Calculations on C22H28CoN2O10 in P-1, triclinic with r2SCAN+rVV10 yield an average N Bader charge of -1.30 e, an average H Bader charge of 0.27 e, an average Co Bader charge of 1.42 e, an average C Bader charge of 0.28 e and an average O Bader charge of -1.25 e.
Calculations on WOs3 intermetallic in P6_3/mmc, hexagonal with r²SCAN yield a perceptual lightness L* of 76, an a* value of 0.00, a CIELAB b* of -3 and a colour coordinate C* (CIELAB) of 3.
With r²SCAN, we obtain for Y5ScAg4 in P4/mmm an unscreened plasma frequency of 3.22 eV, an RMS Fermi velocity of 3.66 ×10⁵ m/s, a product of electrical resistivity ρ and carrier mean free path λ of 19.6 ×10⁻¹⁶ Ω m², a smallest intraband plasma frequency of 1.30 eV, a maximum plasma frequency of 3.83 eV and a resistivity–mean free path product along the best axis of 14.0 ×10⁻¹⁶ Ω m².
Calculations on yttrium nickel zinc silicide (Y2Ni3ZnSi4) in P-4m2, tetragonal with r²SCAN yield an Y 4d PDOS at EF (states/eV/Y atom) of 0.41, a Ni 3d PDOS at EF (states/eV/Ni atom) of 0.32, a Zn 3d PDOS at EF (states/eV/Zn atom) of 0.015 and a Si 3p PDOS at EF (states/eV/Si atom) of 0.23.
Calculations on FrNa2AsS4 in I-42m, tetragonal (+1.5% biaxial strain in the (100) plane) with r²SCAN yield a wavenumber of the lowest-lying optical phonon at the Brillouin zone centre (negative if imaginary) of 42.21 cm⁻¹, a one-third of the trace of the high-frequency dielectric tensor of 3.520 and a direction-averaged n(0) of 1.876.
With r2SCAN+rVV10 with HSE06 band edges, we obtain for R3c BiFeO3(11-20) on Pnma LaCrO3(100) a band offset VBM(BiFeO3) − VBM(LaCrO3) of -0.22 eV and a band offset CBM(BiFeO3) − CBM(LaCrO3) of -1.25 eV.
Calculations on rubidium platinum telluride (Rb2PtTe2) in Immm, orthorhombic with r2SCAN with spin–orbit coupling (remark: The undoped crystal's own electrons and holes change the coefficient by 10 μV/K or more up to 10¹⁹ per cm³ at 900 K, and the second set's often at heavier doping and lower temperature too. Those values hang on the gap, and on giving electrons and holes the same relaxation time. r2SCAN usually makes a gap too narrow. HSE06 gives these bands a gap of 1.57 eV) yield an intrinsic a-axis conductivity normalised by the relaxation time τ at 600 K of 0.00099 ×10¹⁸ per Ω m s, an intrinsic a-axis conductivity normalised by the relaxation time τ at 900 K of 0.062 ×10¹⁸ per Ω m s, a b-axis electrical conductivity per relaxation time σ/τ of the undoped material at 600 K of 0.00059 ×10¹⁸ per Ω m s, a b-axis electrical conductivity per relaxation time σ/τ of the undoped material at 900 K of 0.036 ×10¹⁸ per Ω m s, an intrinsic electrical conductivity in the c direction divided by the relaxation time at 600 K of 1.9e-05 ×10¹⁸ per Ω m s and an intrinsic electrical conductivity in the c direction divided by the relaxation time at 900 K of 0.00092 ×10¹⁸ per Ω m s.
Calculations on HfSi2GeO8 in Cmm2 (at 4.5 GPa) with HSE06+BSE yield a refractive index at 589 nm including excitonic effects of 1.997.
Calculations on CsS(011)/Li3TaO4(20-1) with r2SCAN+rVV10 with HSE06 band edges yield a band offset VBM(CsS) − VBM(Li3TaO4) of 4.02 eV and a band offset CBM(CsS) − CBM(Li3TaO4) of 0.56 eV.
With HSE06, we obtain for the arsenic–chlorine complex (AsSi–ClC) in 4H-SiC a (3+/2+) CTL above the VBM of 0.86 eV, a (3+/2+) CTL below the CBM of 2.28 eV, a (2+/1+) CTL above the VBM of 2.28 eV, a (2+/1+) CTL below the CBM of 0.86 eV, a (1+/0) CTL above the VBM of 2.54 eV and a (1+/0) CTL below the CBM of 0.60 eV.
Calculations on FeRu intermetallic in R-3m, rhombohedral (double counting: fixed, bands: r2scan, kelvin: 600) with r2SCAN+DMFT at 600 K with a fixed double counting, paramagnetic yield a calculated paramagnetic-phase band gap from dynamical mean-field theory of 0.0 eV.
With r²SCAN, we obtain for NiAs-type TiSb in P6_3/mmc, hexagonal an energy width of the hyperbolic regime of 0.00 eV, a chroma √(a*² + b*²) of 2, a CIE L* of 74, an a* of -2, a CIELAB yellow-blue coordinate b* of 1 and a smallest principal value of ħω_p of 1.68 eV.
With r²SCAN, we obtain for Ti2Co3Ir in R-3m a volumetric mass density of 10.01 g/cm3, an average nearest-neighbor distance of 2.500 Å, an a-axis lattice constant of 4.690 Å, a c-axis lattice parameter of 12.14 Å, a mean bond length at the Co site for 6-fold coordination of 2.375 Å and a mean bond length at the Ir site for 6-fold coordination of 2.434 Å.
Calculations on vanadium substituting for tungsten in 2H-WSe2 in P6_3/mmc, hexagonal with HSE06 yield a (0/1-) CTL above the VBM of 0.34 eV and a (0/1-) CTL below the CBM of 1.18 eV.
With the RPA on the bulk modulus (on r2SCAN's orbitals), we obtain for scandium oxide (Sc5O7) in C2/m, monoclinic a RPA bulk modulus of 204 GPa.
Calculations on indium hafnium fluoride (In2HfF6) in P-3m1, trigonal with r2SCAN+rVV10 yield a Hf quadrupolar coupling constant CQ (absolute value) of 276 MHz, a highest pure quadrupole resonance frequency of hafnium of 59.2 MHz, a Vzz at the F nucleus of 4.83 ×10²¹ V/m² and an electric field gradient asymmetry η at the fluorine nucleus of 0.24.
Calculations on potassium sodium protactinium oxide (KNa3Pa4O12) in Im-3, cubic with HSE06 yield a calculated VBM–CBM gap of 5.01 eV.
Calculations on cubic NaClO3 with r²SCAN yield a mean on-site force constant Φii of Na of 43 N/m, a mean on-site force constant Φii of Cl of 814 N/m and a mean on-site force constant Φii of O of 273 N/m.
With r²SCAN, we obtain for Ca3Mn2Cu2As4 in P-3m1 a maximum local spin magnetic moment μ_spin within a sphere of 4.02 μ_B.
Calculations on C18H33N3O5 in P1 with r2SCAN+rVV10 yield a G of 5.2 GPa, a tensile modulus of 13.6 GPa, a negative ratio of transverse to axial strain of 0.30, a volumetric mass density of 1.25 g/cm3, a bulk modulus of elasticity of 11.0 GPa and a universal anisotropy factor AU of 2.5.
Calculations on Na3POSe3 in Cmc2_1, orthorhombic with r²SCAN yield a density-of-states mass of conduction electrons of 0.52 m_e, a Nc at 300 K of 9.3e+18 per cm³, a CB1–CB2 separation of 0.13 eV, an effective mass of holes of 3.0 m_e, a density of states effective mass of holes of 5.3 m_e and an effective density of states for holes at T = 300 K of 3.1e+20 per cm³.
With r²SCAN, we obtain for Y2Pd3Al9 intermetallic in C2/c, monoclinic a volume of 17.0 Å^3/atom.
Measurements on NaLiSO4 (P31c) find a density of 2.54 g/cm³ (hexagonal). With r²SCAN, we obtain for β-NaLiSO4 in P31c an energy above the hull (EAH) of 0.0 meV atom⁻¹, an atomization energy per atom of 4.43 eV per atom and a volumetric mass density of 2.55 g/cm3.
Calculations on SrGdCuSe2S in Cmcm with r²SCAN yield a Vzz at the Sr nucleus of 1.95 ×10²¹ V/m², an electric field gradient asymmetry η at the strontium nucleus of 0.88, a Sr quadrupolar coupling constant CQ (absolute value) of 14.4 MHz, a highest pure quadrupole resonance frequency of strontium of 2.24 MHz, a Vzz at the Gd nucleus of -1.60 ×10²¹ V/m² and an electric field gradient asymmetry η at the gadolinium nucleus of 0.95.
Experiment gives CdZnSe2 (alloy, F-43m) a band gap of 2.1 eV (experimental value quoted from Adachi's 2009 compilation). With HSE06, we obtain for cadmium zinc selenide (CdZnSe2) in Cm, monoclinic a calculated smallest valence-to-conduction band separation at the same k-point of 1.85 eV, a calculated energy gap including spin-orbit interaction of 1.73 eV and a calculated smallest direct gap including spin–orbit coupling (SOC) of 1.73 eV.
Calculations on radium aluminum bromide (RaAl2Br6) in R3, rhombohedral with r2SCAN+D3(BJ) yield a harmonic mean of the directional hole effective masses of 2.083 m_e.
With r²SCAN, we obtain for tantalum gallium carbide (Ta5Ga2C3) in R-3m, rhombohedral a volume of 13.6 Å^3/atom.
Calculations on zirconium aluminum antimonide (Zr5AlSb2) in I4/mcm, tetragonal with r²SCAN yield a Sb quadrupolar coupling constant CQ (absolute value) of 157 MHz and a highest pure quadrupole resonance frequency of antimony of 42.0 MHz.
With r²SCAN, we obtain for 3R-AgRhO2 (at 300 K) a median MFP of heat-carrying phonons of 91 nm, a median phonon group velocity (heat-carrying modes) of 3.5 km s⁻¹ and a median phonon lifetime (heat-carrying modes) of 22 ps.
Calculations on CaPd(BO3)2 in R-3 with r2SCAN shifted to the HSE06 gap yield a real part of the refractive index at 589 nm with the electric field perpendicular to c of 2.45 and a c-axis refractive index at 589 nm of 2.08.
With r2SCAN+rVV10, we obtain for rubidium sodium americium bromide (Rb2NaAmBr6) in Fm-3m, cubic a μ_0M_s of 0.20 T.
Calculations on C24H10Cr2F4O10P2 in P-1, triclinic with r2SCAN+rVV10 yield an energy above the hull (EAH) of 521 meV atom⁻¹, an atomization energy per atom of 5.38 eV per atom and a volumetric mass density of 1.81 g/cm3.